## PtNi₄ intermetallic in I4/m, uniaxial strain ε = -3% along [110]
r2SCAN results
length of lattice vector c: 3.654 Å
mass per unit volume: 12.41 g/cm3
average nearest-neighbor distance ⟨dNN⟩: 2.451 Å
shortest Pt–neighbor distance in the first coordination shell: 2.508 Å
longest center-to-vertex distance in the Pt coordination polyhedron: 2.575 Å
mean transverse normal strain: 1.083 %

## Zr₃Rh₂PdZn₂Al in Amm2
r2SCAN results
elastic stiffness C11: 156 GPa
elastic stiffness C12: 135 GPa
elastic stiffness C13: 142 GPa
elastic stiffness C22: 216 GPa
elastic stiffness C23: 110 GPa
elastic stiffness C33: 209 GPa

## InGa3Sn in P-1
r2SCAN results
elastic stiffness C44: 24.0 GPa
elastic stiffness C55: 20.5 GPa
elastic stiffness C66: 16.2 GPa
elastic stiffness C14: -6.2 GPa
elastic stiffness C15: -0.3 GPa
elastic stiffness C16: -2.5 GPa

## TiCrPt₆ intermetallic in P6₃/mmc
r2SCAN results
mass per unit volume: 17.62 g/cm3
energy relative to competing phases: 27 meV per atom
cohesive energy: 5.90 eV atom⁻¹
electronic DOS g(EF): 1.00 per eV per atom

## Ba3Dy4O9 in R32
r2SCAN results
position of the strongest Raman peak: 319 cm-1
average electronic permittivity εel: 3.93

## Na3GeTe3 in P21/c, (010) surface, ending in Na over Te and Na, from the bulk band edges
HSE06 results
valence band maximum below the vacuum level: 4.75 eV

## LiAl(PO₄)(OH) in P1̄
r2SCAN results
percent expansion of the a axis for 1% volume expansion: 0.34
Δb/b (%) per 1% ΔV/V: 0.28
Δc/c0 in percent at a ΔV/V0 of 1%: 0.37

## tetragonal scheelite BiVO₄ in I4₁/a, +0.8% (001) biaxial strain
DSH results
theoretical minimum direct band gap: 4.144 eV

## Ca₄LaO(BO₃)₃ in Cm, Hᵢ, Δμ at the growth limit of lowest defect ΔHf
r2SCAN with HSE06 band edges results
formation energy (charge +1, Fermi level at VBM): -1.67 eV
formation energy (charge -1, Fermi level at VBM): 5.25 eV

## Cu₂SiO₃ in Imm2, electrons in the conduction band
HSE06 with spin–orbit coupling results
thermopower at 900 K for a doping level of 1e+18 cm⁻³: -567 uV/K
thermopower at 900 K for a doping level of 1e+19 cm⁻³: -370 uV/K
thermopower at 900 K for a doping level of 1e+20 cm⁻³: -184 uV/K

## TaCoCu4 in F-43m
EAM (force field) results
G_VRH: 57.91 GPa
E_Hill: 153.2 GPa
C11: 207.3 GPa
C12: 112.2 GPa
C44: 66.08 GPa
Poisson's ratio (Hill): 0.323

## MgTiN2 in R-3m
r2SCAN with spin–orbit coupling results
remark: The undoped crystal's own electrons and holes change the coefficient by 10 μV/K or more up to 10¹⁸ per cm³ at 600 K and up to 10¹⁹ at 900 K, and the second set's often at heavier doping and lower temperature too. Those values hang on the gap, and on giving electrons and holes the same relaxation time. r2SCAN usually makes a gap too narrow. HSE06 gives these bands a gap of 1.27 eV
thermopower S (undoped, T = 600 K): -41 uV/K
thermopower S (undoped, T = 900 K): -42 uV/K

## ScNb4S8 in P63/mmc
r2SCAN results
reflectance trough wavelength: 530 nm
minimum reflectance of the dip: 33 %

## HfTaN in P4/nmm
r2SCAN results
SC gap: 0.68 meV
relative variation of the superconducting energy gap Δ: 98 %
London penetration depth λL: 50 nm
SC coherence length (ξ): 110 nm
electronic heat capacity coefficient renormalised by electron-phonon coupling: 5.1 mJ/(K² mol of formula units)
total density of states at EF (spin up + spin down): 0.43 per eV per atom

## NaSn(BF4)F2 in P1
r2SCAN shifted to the HSE06 gap results
long-wavelength refractive index: 1.53
ε∞: 2.35
refractive index at 589 nm: 1.55
long-wavelength Δn: 0.031
birefringence value (Δn) at λ = 589 nm: 0.036
V-number: 37

## EuCrTeO6 in P-31c, at 300 K
r2SCAN results
lattice thermal conductivity along the a axis: 9.2 W/m-K
b-direction phonon thermal conductivity kph: 9.2 W/m-K
lattice thermal conductivity along [001]: 7.4 W/m-K

## Pb₂CdBr₆ (lead cadmium bromide) in P3̄1m
rev-vdW-DF2 results
V/N: 33.6 Å^3/atom

## LiCa₄Ni₃N₄ (lithium calcium nickel nitride) in Pccm
PBEsol results
B0: 96 GPa

## MoMn₄Zn intermetallic in F4̄3m
r2SCAN results
average Bader volume of Mo: 16.6 Å3
average Bader volume of Mn: 11.9 Å3
average Bader volume of Zn: 12.9 Å3

## Fe₇Ni₂ intermetallic in P3̄m1
r2SCAN results
reflectance trough wavelength: 400 nm
minimum reflectance of the dip: 51 %

## WO₂ (tungsten oxide) in Fm3̄m
HSE06 results
enthalpy of formation: -1.67 eV atom⁻¹
measured: WO2 (P21/c): formation enthalpy -589.6 kJ/mol, or -2.037 eV/atom (298 K, Kubaschewski thermochemical tables)

## InGaVF₆ (indium gallium vanadium fluoride) in P312
r2SCAN+U results
F_vib including zero-point energy at 50 K: 47 meV per atom
F_vib including zero-point energy at 100 K: 43 meV per atom
F_vib including zero-point energy at 200 K: 28 meV per atom
F_vib including zero-point energy at 298 K: 3 meV per atom
F_vib including zero-point energy at 600 K: -113 meV per atom
F_vib including zero-point energy at 1000 K: -323 meV per atom

## PrOs₂ intermetallic in Fd3̄m
r2SCAN results
Pr 5d partial density of states at the Fermi level per eV per Pr atom: 0.33
Os 5d partial density of states at the Fermi level per eV per Os atom: 1.47

## Ba₂SeS in Pmmn
r2SCAN+rVV10 results
principal EFG component Vzz at the Se site: -0.77 ×10²¹ V/m²
quadrupole asymmetry parameter for selenium: 0.76
principal EFG component Vzz at the S site: 0.45 ×10²¹ V/m²
quadrupole asymmetry parameter for sulfur: 0.47
magnitude of the S quadrupole coupling constant: 0.755 MHz
highest-frequency S NQR line: 0.391 MHz

## Na₂In₂GeS₆ in Cc
optB88-vdW results
lattice parameter along the a axis: 12.279 Å
lattice parameter b: 7.790 Å
length of lattice vector c: 12.415 Å
lattice angle β: 109.21 °
measured: a = 12.165, b = 7.821, c = 12.236 Å (single crystal, 293 K, single-crystal X-ray diffraction, on the paper's own axes)

## SnPtS4 in P3m1, -1% biaxial strain in the (0001) plane
LDA results
harmonic average of the effective mass of holes over crystal directions: 1.135 m0

## GdSnGe in Cmcm
r2SCAN results
Drude plasma energy ħΩ_p: 4.85 eV
vF,rms: 7.21 ×10⁵ m/s
λ × ρ0: 16.6 ×10⁻¹⁶ Ω m²
minimum plasma frequency: 2.54 eV
maximum Drude plasma frequency: 6.23 eV
ρλ product along the best axis: 10.4 ×10⁻¹⁶ Ω m²

## ZrPdPtZn intermetallic in F4̄3m
r2SCAN results
reflectance at 450 nm: 38 %
reflectance at 550 nm: 34 %
reflectance at 633 nm: 46 %
reflectance at 650 nm: 48 %

## orthorhombic Cu₂GeTe₃(010) on a cubic PbSe(100) substrate
r2SCAN+rVV10 results
remark: this method failed a lab check: work of separation
ideal work of separation (W_sep): 0.416 J/m2

## WRh5Pt6 in Immm
r2SCAN results
DOS at EF: 1.18 per eV per atom

## Ba₂AlTaO₆ (barium aluminum tantalum oxide) in P4/mmm
PBEsol results
remark: doubtful
electron effective mass: 0.41 m0

## MgCdTe₂ (magnesium cadmium telluride) in P4̄m2, Cd_{Mg}, Δμ at the growth limit of lowest defect ΔHf
r2SCAN+rVV10 with HSE06 band edges results
formation energy (charge +2, Fermi level at VBM): 0.81 eV
formation energy (charge 0, Fermi level at VBM): 0.01 eV